* MgHg(CO<sub>3</sub>)<sub>2</sub> (R-3): DD-r²SCANH with spin-orbit coupling computed band gap 5.41 eV
* gallium aluminum nitride (Ga<sub>2</sub>AlN<sub>3</sub>) (Imm2): r²SCAN+D4 computed band gap 2.95 eV [measured: Ga2AlN3 (alloy, P63mc): band gap 4.09 eV (film, photoluminescence peak)]
* scheelite-type BaWO<sub>4</sub>: DD-r²SCANH with spin-orbit coupling computed band gap 7.86 eV
* intermetallic Cs<sub>2</sub>NaAlBi<sub>2</sub> (Ibam): r²SCAN+rVV10 computed band gap 1.05 eV
* zinc-blende AlAs (F-43m), +2% biaxial strain in the (111) plane: HSE06@PBE computed band gap 2.02 eV [measured: unstrained AlAs (F-43m): band gap 2.16 eV (approximate)]
* wurtzite AlN (P6<sub>3</sub>mc): GW (G0W0 from PBE) computed band gap 5.79 eV [measured: band gap 6.2 eV (2H, direct)]
* Cs3CuCoO4 (P-1): r²SCAN computed band gap 1.18 eV
* intermetallic Li<sub>8</sub>Pb<sub>3</sub> (R-3m): PBE computed band gap 0.00 eV
* barium calcium germanide (BaCaGe) (Pnma): r²SCAN computed band gap 0.47 eV
* monoclinic NaGeBrF2 (P21/m, No. 11): HSE06 computed band gap 4.02 eV
* Ga2PAs (P3m1): HSE06@PBE computed band gap 1.53 eV [measured: Ga2PAs (alloy, F-43m): band gap 2.0 eV (300 K)]
* LuZrNS2 (P4/nmm): HSE06 computed band gap 0.00 eV
* hexagonal Na<sub>3</sub>Sb (P6<sub>3</sub>/mmc), -1% biaxial strain in the (0001) plane: PBE0@PBE computed band gap 1.64 eV [measured: Na3Sb (hexagonal, Na3As type, P63/mmc): band gap 1.1 eV (n-type)]
* Pb2SnS2Se (I4/mmm), +1.5% biaxial strain in the (001) plane: PBEsol computed band gap 0.00 eV
* SrTh4O9 (I-4): DD-r²SCANH with spin-orbit coupling computed band gap 5.51 eV
* elpasolite Cs<sub>2</sub>NaLaBr<sub>6</sub>: DD-r²SCANH with spin-orbit coupling computed band gap 7.07 eV
* alpha-LiSiNO, (100) facet, 10.5 Å film: PBE computed band gap 3.55 eV
* manganese sulfide (MnS) (P6<sub>3</sub>mc): HSE06 computed band gap 4.02 eV
* Sb2S3 (Pnma): PBE0 computed band gap 2.47 eV [measured: band gap 1.7 eV (orthorhombic, 300 K)]
* YTaNb3N5 (R-3m): r²SCAN computed band gap 0.00 eV
* La<sub>2</sub>OS<sub>2</sub> (P2<sub>1</sub>/c): an optimally tuned hybrid with spin-orbit coupling computed band gap 3.82 eV
* Na<sub>2</sub>VO<sub>2</sub>N (C2/c): HSE06 computed band gap 2.98 eV
* sphalerite-type CdTe, -3% uniaxial strain along [111], other dimensions held: PBE0 computed band gap 2.14 eV [measured: unstrained CdTe (F-43m): band gap 1.5 eV (bulk)]
* AuAsSe (Cm): r²SCAN computed band gap 0.00 eV
* ZrCoBi (F-43m): HSEsol computed band gap 1.38 eV
* lithium aluminum fluoride (Li<sub>3</sub>AlF<sub>6</sub>) (R3): HSE06 computed band gap 10.94 eV
* Cs3OI (P63/mmc): DD-r²SCANH with spin-orbit coupling computed band gap 4.21 eV
* YSc2OsC4 (Immm): BEEF-vdW computed band gap 0.00 eV
* Hf<sub>2</sub>O<sub>2</sub>(CO<sub>3</sub>)F<sub>2</sub> (Amm2): HSE06 computed band gap 6.21 eV
* GeSi<sub>3</sub>O<sub>8</sub> (Immm): PBE0@PBE computed band gap 6.67 eV
* intermetallic CoCuAl (F-43m): PBEsol computed band gap 0.00 eV
* D022 VAl<sub>3</sub> (I4/mmm), -0.8% uniaxial strain along [110]: PBEsol computed band gap 0.00 eV